Computed values

La2PdCuZn4 [Amm2]
functional: HSE06 hybrid DFT
heat of formation: -0.51 eV per atom

Pd5Bi2Se2 [C2/m]
functional: r2SCAN meta-GGA
average volume per atom: 22.5 Å³ per atom

PdPt3S4 [P42/m]
functional: r2SCAN meta-GGA
zz component of the S electric-field-gradient tensor in its principal axis system: -5.07 ×10²¹ V/m²
ηQ(S): 0.09
magnitude of e²qQ/h at the S site: 8.50 MHz
highest ν_NQR(S): 4.26 MHz

Cl8Cs5IS4U2 [Immm, No. 71], neutral Cs vacancy (VCs), lattice site 2a (0 0 0), μ_Cs at the Cs-rich limit
functional: r²SCAN+rVV10
formation energy before geometry optimization: 4.10 eV

NaNO2 [Imm2]
functional: DFT (PBEsol)
average volume per atom: 13.3 Å³ per atom
experimental value: volume = 13.83 Å³/atom (diffraction)

Ca2CuO8P2 [P-1, No. 2]
functional: r²SCAN with spin–orbit coupling
Cu orbital magnetic moment (spin quantization axis along [1 0.44 0.15]): 0.025 Bohr magnetons
Cu orbital magnetic moment (spin quantization axis along [−0.72 1 −0.44]): 0.026 Bohr magnetons

indium monoxide (InO) [I4/mmm, No. 139], electron carriers
functional: HSE06 with spin–orbit coupling
maximum PF/τ at 300 K: 2.0 ×10¹⁰ W/(m K² s)
maximum PF/τ at 600 K: 5.4 ×10¹⁰ W/(m K² s)
maximum PF/τ at 900 K: 9.6 ×10¹⁰ W/(m K² s)

Ni5Sc4Zr [P4/mmm, No. 123]
functional: DFT (PBEsol)
average volume per atom: 15.4 Å³ per atom

HfNbS4 [C2/m, No. 12]
functional: TM
remark: doubtful: it includes the strain energy of another functional's geometry
heat of formation: -1.36 eV per atom

Ca3Ga3Ge2Pt [P-62m, No. 189]
functional: r2SCAN meta-GGA
heat of formation: -0.76 eV per atom

AgMg6Rh2 [P4_2/mnm, No. 136]
functional: r2SCAN meta-GGA
heat of formation: -0.30 eV per atom

a-B0.64Si0.19Al0.17OxNy (N/(N+O) = 0.5)
functional: r²SCAN+rVV10
remark: a learned potential made the glass
average Z*(Al): 2.78 e
average Z*(B): 2.10 e
average Z*(N): -2.05 e
average Z*(O): -1.76 e
average Z*(Si): 3.28 e

Br4Cl2HfTl2 [C2/m, No. 12]
functional: r²SCAN with spin–orbit coupling
magnitude of the valence-band spin splitting: 0.00 meV
spin-splitting coefficient αVB: 0.00 eV Å
conduction-band spin splitting Δc: 0.00 meV
conduction band spin splitting parameter αc: 0.00 eV Å

In5S4 [Pa-3, No. 205]
functional: r²SCAN+rVV10
heat of formation: -0.53 eV per atom

tavorite-type iron fluorosulfate [C2/c, No. 15]
functional: r²SCAN+U
⟨V_Bader⟩(Fe): 7.3 Å3
⟨V_Bader⟩(S): 3.3 Å3
⟨V_Bader⟩(O): 14.6 Å3
⟨V_Bader⟩(F): 13.9 Å3

B7CoZr3 [Cmcm, No. 63]
functional: r2SCAN meta-GGA
C_abs/V of a small sphere in water (400–700 nm): 13 μm²/μm³
C_abs/V of a small sphere in water (700–1350 nm): 5.6 μm²/μm³